## BaPdTe (I41md), Br on Te's site, in the growth that favours it most
r2SCAN+rVV10 with HSE06 band edges results
defect formation energy of the +1 charge state for EF at the valence band edge: 1.02 eV
defect formation energy of the 0 charge state for EF at the valence band edge: 2.09 eV

## Zr2Ni3Ga (P63/mmc)
r2SCAN results
interband part of Im ε(ω) at a photon energy of 3 eV: 14
interband part of Im ε(ω) at a photon energy of 5 eV: 7.3

## CaCd2(O2)3 (#61)
r2SCAN0 results
calculated Eg (direct): 4.60 eV
mass per unit volume: 5.33 g/cm³
formation energy ΔEcp relative to the most competing phases: 160 meV atom⁻¹

## Ba4SiP4 (#218)
r2SCAN+rVV10 results
distance to the convex hull: 0.0 meV atom⁻¹
atomisation energy per atom: 4.31 eV per atom
mass per unit volume: 4.22 g/cm³

## Ba5Cr5O14 (P-3m1)
r2SCAN+rVV10 results
remark: not the ground state
maximum local spin moment: 2.376 μ_B
experiment: ordered moment = 2.1 μB (5-layer polytype, for Cr, 5 K, neutron powder diffraction)

## MgAg2C2O6 (#147)
LDA results
calculated band gap: 1.55 eV

## ZrTiS6 (Pm)
r2SCAN+rVV10 results
Zr-projected mean phonon frequency: 199 1/cm
Ti-projected mean phonon frequency: 242 1/cm
S-projected mean phonon frequency: 254 1/cm

## GaTaO4 (C2/m), at 300 K
r2SCAN results
median free path ℓ of the phonons that carry heat: 48 nm
median speed of heat-carrying phonons: 2.7 km s⁻¹
median τ of heat-carrying phonons: 14 ps

## Y2Pd4GeSi3 (#115)
r2SCAN results
main component Vzz of the EFG tensor at Y: 2.74 ×10²¹ V/m²
ηQ(Y): 0.20
main component Vzz of the EFG tensor at Ge: -8.76 ×10²¹ V/m²
ηQ(Ge): 0.00
abs(CQ) for Ge: 41.5 MHz
highest-frequency Ge NQR line: 6.92 MHz

## MgZn7O8 (#8)
PBE0@PBE results
calculated band gap: 3.59 eV

## Ca2Pt4CuP3 (#115)
r2SCAN results
bare plasma frequency ωpl: 4.24 eV
r.m.s. Fermi speed: 5.39 ×10⁵ m/s
λ × ρ0: 15.1 ×10⁻¹⁶ Ω m²
smallest intraband plasma frequency: 3.15 eV
maximum plasma frequency: 4.69 eV
resistivity–mean free path product along the best axis: 12.3 ×10⁻¹⁶ Ω m²

## (112)-oriented LaPd2Ga2 surface (#129), PdGa-terminated, with La2Pd2Ga2 beneath
r2SCAN results
work function: 3.72 eV